Experimental results

KNiF3 (cubic, Pm-3m, 5 atoms per cell, single crystal, 275 K, X-ray Bond technique) | lab-measured | unit cell volume 64.46 Å³
In2O3 (cubic bixbyite, Ia-3, Z = 16, single crystal, flux-grown) | lab-measured | unit cell volume 1036 Å³
CsCl (Pm-3m, 2 atoms per cell, diffraction) | lab-measured | unit cell volume 70.09 Å³
H20C14SO2 (P1, Z = 2, 296 K, diffraction) | lab-measured | unit cell volume 737.9 Å³
TiO2 (rutile, P42/mnm, 6 atoms per cell) | lab-measured | unit cell volume 62.4 Å³
CaMn2O4 (Pbcm, Z = 4, 20 K, diffraction) | lab-measured | unit cell volume 302.9 Å³
Tm5Rh4Ge10 (Sc5Co4Si10 type, P4/mbm, Z = 2) | lab-measured | unit cell volume 700.4 Å³
TlNO2 (P3121, 12 atoms per cell, neutron powder diffraction) | lab-measured | unit cell volume 195.3 Å³
H10C3SN3Cl (P-1, Z = 2, 293 K, diffraction) | lab-measured | unit cell volume 363.5 Å³
NdSe (NaCl type, Fm-3m, Z = 4) | lab-measured | unit cell volume 203.2 Å³
CuRhO2 (R-3m, hexagonal axes, 12 atoms per cell) | lab-measured | unit cell volume 140.4 Å³
SrPo (Fm-3m, 8 atoms per cell) | lab-measured | unit cell volume 313.9 Å³
YAg (Pm-3m, 2 atoms per cell, diffraction) | lab-measured | unit cell volume 47.05 Å³
CaS (NaCl type, Fm-3m, 8 atoms per cell, powder, 299 K, X-ray diffraction) | lab-measured | unit cell volume 184.7 Å³
CeCoSi (tetragonal CeFeSi-type, P4/nmm, 6 atoms per cell, 300 K, X-ray diffraction) | lab-measured | unit cell volume 115 Å³
N (hexagonal, P63/mmc, 4 atoms per cell) | lab-measured | unit cell volume 93.71 Å³
Na2Ta4O11 (natrotantite, R-3c, hexagonal axes, Z = 6) | lab-measured | unit cell volume 1223 Å³
BeF2 (P6222, Z = 3, diffraction) | lab-measured | unit cell volume 111.9 Å³
FeAl2O4 (H1_1 (spinel type), Fd-3m, Z = 8, diffraction) | lab-measured | unit cell volume 535.4 Å³
Fe5Si3O12 (Ia-3d, 160 atoms per cell, diffraction) | lab-measured | unit cell volume 1610 Å³
ScV2Al20 (Mg3Ge2Al18-variant, cubic, Fd-3m, 184 atoms per cell, single crystal, 300 K, single-crystal X-ray diffraction) | lab-measured | unit cell volume 3052 Å³
TbCoC2 (Amm2, Z = 2, polycrystal, X-ray diffraction) | lab-measured | unit cell volume 97.72 Å³
Si3N4 (P63, 14 atoms per cell, diffraction) | lab-measured | unit cell volume 145 Å³
CrSi (B20 (FeSi type), P213, Z = 4) | lab-measured | unit cell volume 98.61 Å³